Computed values

P-3m1 HfSe2(0001) on Pnnm Bi2O2S(110) by r²SCAN+rVV10 with HSE06 band edges => valence band lineup (film measured from the substrate) -0.269 eV, conduction band lineup (film measured from the substrate) -0.606 eV
tetragonal Cu2S by r²SCANh => calculated minimum vertical gap between the valence and conduction bands 1.70 eV, crystal density 6.00 g/cm^3, decomposition energy ΔE_d (compound minus competing phases) 10 meV atom⁻¹ [expt.: density 5.93 g/cm³ (tetragonal, quenched high-pressure form, specific gravity); Cu2S (monoclinic low chalcocite, P21/c): smallest direct gap 1.47 eV (nanostructure, film, UV-visible reflectance)]